DFT results

HISS run on Al2Ir3V (space group P4/mmm) finished: volume = 13.2 Å³ per atom
DFT-r2SCAN run on SrNb2O4 (space group Pbcm) finished: volume = 13.4 Å³ per atom
HISS run on Ti2ZnGa3 (space group Cmmm) finished: volume = 15.1 Å³ per atom
DFT-r2SCAN run on cubic cobalt monogermanide, ε_biax = +0.75% in the (111) plane finished: volume = 12.1 Å³ per atom
DFT (LDA) run on ZrBa2GeO6 (space group P4/mmm) finished: volume = 12.9 Å³ per atom
GAM run on TiNbNi2Zn2 (space group P-3m1), at 20 GPa finished: volume = 12.4 Å³ per atom
DFT-r2SCAN run on BiMg3N (space group P6_3/mmc) finished: volume = 17.4 Å³ per atom
DFT-r2SCAN run on GaIn3As3P (space group P4/mmm) finished: volume = 21.5 Å³ per atom
DFT-HSE06 run on In4AuSb5 (space group R3m) finished: volume = 33.8 Å³ per atom
PET-MAD-S 1.6 (machine-learned potential) run on SnPdTeSe3 (space group P2_1) finished: volume = 27.4 Å³ per atom
rev-vdW-DF2 run on AgCaP (space group P6_3/mmc) finished: volume = 20.6 Å³ per atom [lab value: AgCaP (P-62m): volume 19.93 Å³/atom (diffraction)]
DFT-r2SCAN run on Ag3Au2 (space group P2/m) finished: volume = 17.4 Å³ per atom
PET-MAD-S 1.6 (machine-learned potential) run on NiZr3O (space group Cmcm), +0.5% axial strain in the [100] direction finished: volume = 16.2 Å³ per atom
DFT-r2SCAN run on Zn2V3C (space group P4_132) finished: volume = 11.9 Å³ per atom
r²SCAN+D3(BJ) run on ZrTe5 (space group Cmcm), +1.5% uniaxial strain along [001] finished: volume = 34.1 Å³ per atom
DFT-PBEsol run on HgSr2O2Cl2 (space group C2/m) finished: volume = 21.6 Å³ per atom